Calculated properties

orthorhombic NiPdVSe4 [Imma] / DFT (r2SCAN) / energy above hull (E_hull) 80 meV atom⁻¹ / cohesive energy 3.88 eV atom⁻¹ / DOS(EF) 0.42 per eV per atom / Sommerfeld parameter γ from the bare DOS at EF 6.86 mJ/(mol K²) / ρ_calc 6.38 g/cm3
hexagonal molybdenum phosphide (MoP), ε_biax = -2% in the (11-20) plane / PBEsol+DMFT / Sommerfeld constant 2.044 mJ/(mol K²); vs lab value: MoP (P-6m2): Sommerfeld coefficient = 2.38 mJ/(mol K²) (from the heat capacity, on a single crystal)
TiAu4Zn [C2/m] / DFT (r2SCAN) / energy above hull (E_hull) 13 meV atom⁻¹ / cohesive energy 3.63 eV atom⁻¹ / DOS(EF) 0.35 per eV per atom / Sommerfeld parameter γ from the bare DOS at EF 4.98 mJ/(mol K²) / ρ_calc 14.99 g/cm3 / formation energy per atom including spin-orbit coupling -0.342 eV atom⁻¹
triclinic ZnCr3Ge3Ta5N16 [P1] / a learned potential, harmonic, at constant volume, without any electrons' part, on a structure that the potential relaxed and DFT didn't / lattice specific heat Cv at 298 K (harmonic phonons, ML potential) 493 J/(mol K)
MnFe2B4 [Immm] / r2SCAN+DMFT at 600 K with a fixed double counting / smaller of the magnetic-ion shares of the valence and conduction band edge states in DMFT, taken as 0 when no gap exists or a wide band sets it 0.00 % / electronic heat capacity coefficient by DMFT 69.37 mJ/(mol K²)
CrMoNi8 [P4/m] / PBEsol+DMFT / Sommerfeld constant 48.19 mJ/(mol K²)
rhombohedral NiSeS [R-3m], two-dimensional crystal, 2 monolayers / PBEsol+DMFT / Sommerfeld constant 4.065 mJ/(mol K²)
tetragonal Mg2NiAg [P4/mmm], (110) face, 6.5 Å thick / PBEsol+DMFT / Sommerfeld constant 3.692 mJ/(mol K²)
YAgZn17 [R3m] / DFT (r2SCAN) / energy above hull (E_hull) 34 meV atom⁻¹ / cohesive energy 1.81 eV atom⁻¹ / DOS(EF) 0.25 per eV per atom / Sommerfeld parameter γ from the bare DOS at EF 11.2 mJ/(mol K²) / ρ_calc 7.42 g/cm3
orthorhombic LaMn2SiN [Cmcm] / DFT (r2SCAN) / Cv(50 K) 20.5 J/(mol K) / Cv(100 K) 58.0 J/(mol K) / Cv(200 K) 95.5 J/(mol K) / Cv(298 K) 109.0 J/(mol K) / Cv(600 K) 120.5 J/(mol K) / Cv(1000 K) 123.0 J/(mol K)
monoclinic RbAgHgCl5 [C2/c] / r2SCAN+rVV10 / energy above hull (E_hull) 65 meV atom⁻¹ / cohesive energy 2.52 eV atom⁻¹ / DOS(EF) 0.07 per eV per atom / Sommerfeld parameter γ from the bare DOS at EF 1.44 mJ/(mol K²) / ρ_calc 4.19 g/cm3 / formation energy per atom including spin-orbit coupling -1.105 eV atom⁻¹
tetragonal Sc2HfZn3 [P4/mmm] / DFT (r2SCAN) / energy above hull (E_hull) 15 meV atom⁻¹ / cohesive energy 3.48 eV atom⁻¹ / DOS(EF) 0.65 per eV per atom / Sommerfeld parameter γ from the bare DOS at EF 9.18 mJ/(mol K²) / ρ_calc 7.08 g/cm3 / formation energy per atom including spin-orbit coupling -0.342 eV atom⁻¹